Crystal	Symmetry	System	measured	Theory	Result
wurtzite GaN	P63mc	-	-	r2SCAN	compliances at 0 K (S11 + S12) 2.26 1/TPa; compliances at 0 K (S13) -0.52 1/TPa; compliances at 0 K (S33) 2.79 1/TPa
MoSi	Pm-3m	-	-	r2SCAN	volume 13.9 Å³ per atom
tetragonal Ti4Cu3Au	P4mm, #99	-	-	r2SCAN	absorption of a small sphere in water (400 to 700 nm) 14 μm²/μm³; absorption of a small sphere in water (700 to 1350 nm) 3.7 μm²/μm³
orthorhombic Gd7AlV8O32	Fmm2, #42	(100) slab	-	r2SCAN	surface energy 0.55 J/m²
InAs(111)A [F-43m]/Al2O3(0001) [R-3c] stack	-	-	-	r2SCAN+rVV10	work of separation 1.07 J/m²; shortest distance across 2.43 Å; interface dipole 0.75 eV
cubic diamond (C)	-	point defect In_C	-	HSE06	zero phonon line (electron capture at charge 0) 3.68 eV; mean phonon energy (electron capture at charge 0) 136 meV
tetragonal MgPd2Au	P4/mmm, #123	-	-	r2SCAN	interband ε2 (3 eV) 9.8; interband ε2 (5 eV) 4.7
SrAg2SnS4	I222	-	-	r2SCAN	isochoric specific heat at 298 K 0.339 J/(g K)
orthorhombic C5H6MnN8	Fdd2, #43	-	-	r2SCAN+rVV10	electron mass (along c) 2.9 m_e
C6H3I2NO3	P-1	-	a = 7.975, b = 8.095, c = 8.139 Å (single crystal, 120 K, single-crystal X-ray diffraction, on the paper's own axes)	r2SCAN+D3(BJ)	lattice constant a 7.935 Å; lattice constant b 8.057 Å; lattice constant c 8.100 Å; density 3.006 g/cm³; mean distance to the nearest neighbour 1.308 Å
orthorhombic Na2CdTe2	Ibam, #72	-	-	r2SCAN+rVV10	electron effective mass 0.21 electron masses
cubic NiCu7	Fm-3m, #225	neutral point defect V_Ni, at the Ni-rich extreme	-	r2SCAN	unrelaxed formation energy 1.27 eV; change of net moment 0.0 μB
monoclinic CeH2CP2O6	C2/m, #12	600 K	-	r2SCAN+U	lattice thermal conductivity (b) 2.5 W/(m K); lattice thermal conductivity (c) 2.5 W/(m K)
monoclinic LaAlHfO5	C2/c, #15	-	-	AM05	hole mass (harmonic mean over directions) 2.586 m_e
tetragonal BaAg2Ta2O7	I4/mmm, #139	-	-	r2SCAN	bulk over shear modulus 2.58; longitudinal sound speed 5.48 km/s; transverse sound speed 2.77 km/s; mean sound speed 3.11 km/s; Debye temperature 382 K; minimum lattice thermal conductivity 1.0 W/(m K)
orthorhombic In2GaBr3	Immm, #71	-	-	r2SCAN + spin-orbit coupling	valence spin splitting 0.00 meV; valence spin splitting coefficient α 0.00 eV Å; conduction spin splitting 0.00 meV; conduction spin splitting coefficient α 0.00 eV Å